Reported measurements

## SrSn (Cmcm, 8 atoms per cell, diffraction)
Measured results
volume of the conventional unit cell: 271.4 Å³, or 33.92 Å³ per atom

## MnTe (NiAs type (B8), P63/mmc, 4 atoms per cell, X-ray diffraction)
Measured results
volume of the conventional unit cell: 99.87 Å³, or 24.97 Å³ per atom

## K4MgW3O12 (P-1, 40 atoms per cell, 293 K, diffraction)
Measured results
volume of the conventional unit cell: 701.3 Å³, or 17.53 Å³ per atom

## Ni18Bi3AsS16 (I4/mmm, Z = 2, diffraction)
Measured results
volume of the conventional unit cell: 1140 Å³, or 15.00 Å³ per atom